Calculated properties

| Formula | Space group | Case | Functional | Remark | Result | lab value |
|---|---|---|---|---|---|---|
| VP₂O₇ | P-1 | - | r2SCAN+U | - | volume 12.6 Å³ per atom | volume 13.61 Å³/atom (293 K, diffraction) |
| Li₂Ni₃AsO₈ | R-3 | temperature: 600 K | r2SCAN+U | - | median free path (heat carriers) 29 nm; median speed (heat carriers) 4.1 km/s; median lifetime (heat carriers) 6.8 ps | - |
| Bi₂Sb₂S₃Te₃ | R-3m | - | r2SCAN+D3(BJ) | - | volume 29.2 Å³ per atom | - |
| gamma-CuI | - | - | DFT-r2SCAN | - | cohesive energy 2.77 eV per atom | cohesive energy 2.65 eV per atom |
| Rb₆Pd₂O₅ | Cm | - | r2SCAN + spin-orbit coupling | - | valence spin splitting 13 meV; valence spin splitting coefficient α 0.07 eV Å; conduction spin splitting 79 meV | - |
| Ba₂OSe | Pmn2₁ | - | DFT-HSE06 | - | theoretical band gap 2.90 eV | - |
| LiAl₅S₈ | P-42m | - | DFT-r2SCAN | - | shear modulus 24 GPa; Young's modulus 60 GPa | - |
| CdSiSb₂ | I-42d | - | r2SCAN+rVV10 | - | isochoric specific heat at 298 K 0.243 J/(g K) | - |
| NiO(100)/LiAlGe(110) | - | - | r2SCAN+rVV10 | - | work of separation 0.989 J/m²; shortest distance across 1.91 Å; interface dipole 0.0659 eV | - |
| SrNi₂P₂ | P4/nmm | - | DFT-r2SCAN | - | volume 15.5 Å³ per atom | - |
| TiFe3Al2 | P4/mmm | - | DFT-r2SCAN | - | log moment slope with log volume 2.20; hydrostatic bulk modulus 160 GPa | - |
| AgO | P21/c | at 300 K | DFT-r2SCAN | - | lattice thermal conductivity (a) 7.0 W/(m K); lattice thermal conductivity (b) 5.3 W/(m K); lattice thermal conductivity (c) 8.4 W/(m K) | - |
| Ta₄Co₈CuAl₃ | Pm-3m | - | DFT-r2SCAN | - | density 10.78 g/cm³; energy above competing phases 27 meV/atom; cohesive energy 5.64 eV/atom; states at Fermi level 0.26 per eV per atom | - |
| Mg₅S₂Se₂Te | R3m | - | DFT-r2SCAN | - | volume 26.1 Å³ per atom | - |
| Sc₃SbO₇ | C222₁ | (011) surface, terminated by 3 O over O, from the bulk band edges | DFT-HSE06 | - | surface ionization energy 7.88 eV | - |
| TiMo₇ | Im-3m | (411) surface | DFT-r2SCAN | - | surface energy 3.33 J/m² | - |
| Zn₂PI | I-42d | - | r2SCAN+rVV10 | - | electron mass (in the ab plane) 0.18 m_e; electron mass (along c) 0.22 m_e | - |
| hexagonal GaN(10-10) with a FeSn(0001) overlayer | - | - | r2SCAN+rVV10 with HSE06 band edges | this method failed a lab check: a barrier's change between two metals on one substrate | electron barrier 1.28 eV; hole barrier 1.91 eV | - |
| ScAl₇N₈ | Cm | - | DFT-r2SCAN | - | highest phonon frequency 894 cm-1; highest longitudinal phonon frequency at gamma 894 cm-1; mean phonon frequency 507 cm-1; Debye temperature of the mean phonon frequency 973 K; widest phonon gap 15 cm-1; zero point energy 94.3 meV/atom | - |
| Li₂Fe₂Os₂O₉ | P-3c1 | (10-11) surface | DFT-r2SCAN | - | surface energy 1.14 J/m² | - |
| Ba2Be2HfO6 | R-3m | - | DFT-r2SCAN | - | density 6.41 g/cm³; energy above competing phases 34 meV/atom; cohesive energy 6.42 eV/atom | - |
| Mg₄Te₃Se | P-4m2 | - | r2SCAN+rVV10 and r2SCAN | signs depend on the cell's orientation | piezoelectric strain coefficient (d15) 8.6 pC/N; piezoelectric strain coefficient (d31) 4.5 pC/N | - |
| Mg₃Pt₂AuGa₃ | P-62m | - | DFT-r2SCAN | - | resistivity times mean free path along worst axis 15.4 ×10⁻¹⁶ Ω m² | - |
| ErSF | P4/nmm | temperature: 300 K | DFT-r2SCAN | - | lattice thermal conductivity (a) 5.4 W/(m K); lattice thermal conductivity (b) 5.4 W/(m K); lattice thermal conductivity (c) 4.2 W/(m K) | - |
| Cs₅TlF₆ | C2/m | - | r2SCAN shifted to the HSE06 gap | - | refractive index at long wavelengths 1.60; electronic permittivity 2.55; refractive index at 589 nm 1.61; birefringence at long wavelengths 0.001; birefringence at 589 nm 0.001; Abbe number 49 | - |
| Al₂GaSbAs₂ | P1 | - | TASK | - | electron effective mass 0.15 electron masses | - |
| MnPt₃ | Cmmm | - | DFT-r2SCAN | - | field gradient Vzz (Mn) 2.71 ×10²¹ V/m²; field gradient's asymmetry (Mn) 0.18; quadrupole coupling size (Mn) 21.6 MHz; highest NQR line (Mn) 6.44 MHz | - |
| PaCuP₂ | I4/mmm | - | DFT-r2SCAN | - | reflectance (450 nm) 54 %; reflectance (550 nm) 54 %; reflectance (633 nm) 50 %; reflectance (650 nm) 49 % | - |
| CeGdCl₃ | C2/m | - | r2SCAN+U | - | electrons per atom (filled shells, Ce 5d) 1.8; band centre from the valence band top (filled shells, Ce 5d) -2.23 eV; electrons per atom (filled shells, Ce 4f) 1.2; band centre from the valence band top (filled shells, Ce 4f) -1.29 eV; electrons per atom (filled shells, Gd 5d) 1.6; band centre from the valence band top (filled shells, Gd 5d) -2.88 eV | - |
| RbNa₂PO₄ | I-42m | - | DFT-r2SCAN | - | energy above hull 2 meV/atom; cohesive energy 4.57 eV/atom; density 3.24 g/cm³ | - |
| Fe₃Al₂Ge | P6₃/mmc | - | DFT-r2SCAN | - | volume 13.1 Å³ per atom | - |
| Ca₂Cu(PO₄)₂ | C2/m | - | DFT-r2SCAN | - | elastic constant (C11) 160 GPa; elastic constant (C12) 54.4 GPa; elastic constant (C13) 49.7 GPa; elastic constant (C22) 212 GPa; elastic constant (C23) 34.4 GPa; elastic constant (C33) 112 GPa | - |